Calculated properties

Within r2SCAN meta-GGA, monazite-type terbium orthophosphate (remark: 4f moments left out) is found to have a net spin moment of 0.00 μ_B/atom. Within r2SCAN meta-GGA, Fe3Ni12Ge (No. 123) is found to have a net spin moment of 1.06 μ_B/atom. Within r2SCAN+U, Li4CoSiO6 (No. 5) is found to have a net spin moment of 0.08 μ_B/atom. Within r2SCAN meta-GGA, the (11-20) face of MnNiF6 (No. 148) (9.9 Å film) is found to have a net spin moment of 0.62 μ_B/atom. Within r2SCAN meta-GGA, Li3InPu3S8 (No. 166) is found to have a net spin moment of 0.93 μ_B/atom. monoclinic cobalt monogermanide was studied in r2SCAN meta-GGA, where its net spin moment equals 0.00 μ_B/atom. Within DFT-LDA, K2FeRuO6 (No. 160) is found to have a net spin moment of 0.12 μ_B/atom. Li12Fe4(HPO4)3(NO3)(PO4)4(OH) (P1) was studied in r2SCAN+U, where its net spin moment equals 0.00 μ_B/atom. Within r2SCAN meta-GGA, LaNi6In6 (No. 71) is found to have a net spin moment of 0.00 μ_B/atom. RuCoGa2 (P4/mmm) (on the lattice of RuPtGa2) was studied in r2SCAN+rVV10, where its net spin moment equals 0.13 μ_B/atom. LaAl4Si3 (No. 12) was studied in r2SCAN meta-GGA, where its net spin moment equals 0.00 μ_B/atom. PuSb (Fm-3m) (+2.25% biaxial strain in the (001) plane, other dimensions held) was studied in mBEEF, where its net spin moment equals 2.52 μ_B/atom. Experimentally, unstrained PuSb (Fm-3m) has a saturation moment per atom of 0.34 μB (single crystal, 5 K, SQUID magnetization). K3Ce3CrS8 (No. 166) was studied in r2SCAN+rVV10, where its net spin moment equals 0.33 μ_B/atom. KNaMnS3 (No. 63) was studied in r2SCAN+rVV10, where its net spin moment equals 0.50 μ_B/atom. Within N12, MgFe2O3 (No. 12) (at 1.5 GPa) (remark: not the ground state) is found to have a net spin moment of 0.00 μ_B/atom. CoRuAgCu (Pmm2) was studied in DFT-LDA, where its net spin moment equals 0.47 μ_B/atom. Within r2SCAN meta-GGA, GdMg2Ni9 (No. 166) is found to have a net spin moment of 0.32 μ_B/atom. Within r2SCAN+rVV10, Sr2PdZn (No. 160) is found to have a net spin moment of 0.00 μ_B/atom. RbNpO2(CO3) (No. 31) was studied in r2SCAN+U, where its net spin moment equals 0.25 μ_B/atom. Within r2SCAN meta-GGA, Sc6PtGe2Se3 (C2/m) is found to have a net spin moment of 0.04 μ_B/atom. Within r2SCAN meta-GGA, Mg4HgS5 (R3m) is found to have a net spin moment of 0.00 μ_B/atom. La5Ag2In (I4/mcm) was studied in r2SCAN meta-GGA, where its net spin moment equals 0.12 μ_B/atom. NaAg2PdCl8 (P2/m) was studied in r2SCAN meta-GGA, where its net spin moment equals 0.00 μ_B/atom. Within r2SCAN+rVV10, CoRuWTe6 (No. 2) (remark: the magnetic order is undecided) is found to have a net spin moment of 0.11 μ_B/atom.